DFT results

Mn8Ca5O13 (space group R3m)
functional: r2SCAN+U
E_hull: 24 meV per atom
crystallographic density Dx: 4.53 g/cc

amorphous Si2N2O, Au on Si's site, mean over sites
functional: HSE06
remark: this method failed its lab check in oxides; a learned potential made the glass
trap level Et − Ev (1-/2-): 2.43 eV
trap depth Ec − Et (1-/2-): 2.25 eV

UCrAgS4 (space group Imma)
functional: r2SCAN
transport spin polarization Pt: 100 %

PaMnI6 (space group C2/m)
functional: r2SCAN+U+rVV10
exfoliation energy per unit area: 13.3 meV/Å²
exfoliation energy: 84 meV per atom
ionization potential of the 2D sheet: 5.31 eV

MgBaO2 (space group P3_121)
functional: HSE06
calculated lowest direct bandgap: 4.88 eV
crystallographic density Dx: 4.76 g/cc
energy relative to the most stable decomposition products: 43 meV per atom

Al0.875Ga0.125N/aluminum nitride heterojunction, pseudomorphic on AlN(10−10)
functional: HSE06+SOC
remark: this method failed a lab check: barrier for holes
valence-band edge of Al0.875Ga0.125N above that of AlN: 0.104 eV

Hf3CeO8 (space group P1), Ce 3d level, reference: α-cerium, in space group 225
functional: r2SCAN
initial-state BE shift: 0.26 eV

Sc2BC2 (space group I4/mmm)
functional: r2SCAN
reflectivity at 450 nm: 31 %
reflectivity at 550 nm: 40 %
reflectivity at 633 nm: 37 %
reflectivity at 650 nm: 37 %

(001) GaCuMg4 surface (space group C2/c), slab thickness = 9.5 Å
functional: LDA
work function Φ: 3.39 eV

Nb2C (space group P-3m1), electrons
functional: HSE06+SOC
Seebeck coefficient at 300 K and a carrier concentration of 1e+18 cm⁻³: -27 μV K⁻¹
Seebeck coefficient at 300 K and a carrier concentration of 1e+19 cm⁻³: -27 μV K⁻¹
Seebeck coefficient at 300 K and a carrier concentration of 1e+20 cm⁻³: -26 μV K⁻¹
Seebeck coefficient at 300 K and a carrier concentration of 1e+21 cm⁻³: -22 μV K⁻¹

AlBrI2 (space group P-1), at 4 GPa
functional: HSE06+D3
calculated lowest direct bandgap: 3.641 eV

Hf3Sc2MgN6 (space group C2/m)
functional: r2SCAN
elastic tensor component C11: 452 GPa
elastic tensor component C12: 111 GPa
elastic tensor component C13: 121 GPa
elastic tensor component C22: 485 GPa
elastic tensor component C23: 107 GPa
elastic tensor component C33: 454 GPa

GaNi9La2 (space group Cmmm)
functional: r2SCAN
mean net atomic charge of La from Bader analysis: 1.43 e
mean net atomic charge of Ni from Bader analysis: -0.32 e
mean net atomic charge of Ga from Bader analysis: 0.05 e

NiAu2GeO4 (space group P2/m)
functional: r2SCAN+U
cell volume per atom: 11.9 A^3/atom

tetrataenite (NiFe)
functional: r2SCAN
Drude plasma energy ħΩ_p: 7.41 eV
RMS Fermi velocity: 6.20 ×10⁵ m/s
ρ0 × λ: 6.51 ×10⁻¹⁶ Ω m²
minimum unscreened plasma frequency: 7.18 eV
ħω_p (max): 7.52 eV
product of bulk resistivity and mean free path (ρ0λ) along the optimal axis: 6.12 ×10⁻¹⁶ Ω m²

PtRhNiHf (space group Pmmm)
functional: r2SCAN+SOC
spin part of the magnetisation: 0.13 T

wurtzite beryllium oxide (space group P6_3mc), P = 6 GPa
functional: r2SCAN
remark: without LO-TO splitting
highest phonon wavenumber at q = 0 (without LO–TO splitting): 908 cm⁻¹
experiment: BeO (bromellite, P63mc) at ambient pressure: highest zone-centre phonon = 1097 cm⁻¹ (Raman)

Zn2MgY2 (space group Cmmm)
functional: r2SCAN
volume-specific absorption cross-section σ_abs/V of a small sphere in H₂O (400–700 nm): 26 μm²/μm³
volume-specific absorption cross-section σ_abs/V of a small sphere in H₂O (700–1350 nm): 7.1 μm²/μm³

wakefieldite (yttrium orthovanadate)
functional: r2SCAN+U
cell volume per atom: 13.3 A^3/atom
experiment: volume = 13.28 Å³/atom (diffraction)

silicon disulfide (space group P2_1/c)
functional: r2SCAN+rVV10 and r2SCAN
Frohlich constant for electrons: 0.615
binding energy of the electron polaron: 37 meV
polaron mass for electrons: 0.64 m0
Fröhlich coupling constant α for holes: 1.15
Eb (hole polaron): 70 meV
hole effective mass including the polaron correction: 2.5 m0

AuCuV10 (space group C2/m)
functional: HSE06
cell volume per atom: 13.3 A^3/atom

strontium oxide, Sr vacancy (V_{Sr}) diffusion, rock-salt, 2- charge state
functional: RPA+ on HSE06's orbitals
remark: not checked against measurements
migration energy for a nearest-neighbour jump of 3.65 Å: 1.93 eV

Ga6Fe6Nd (space group Immm), compare: mixture
functional: LDA
remark: 4f levels left out
V_LDA: 13.32 A^3/atom
formation energy in the local density approximation: -0.256 eV per atom

SrCaNiF6 (space group P-31c)
functional: r2SCAN+U
F-site Vzz: 5.41 ×10²¹ V/m²
EFG asymmetry parameter η at the F site: 0.43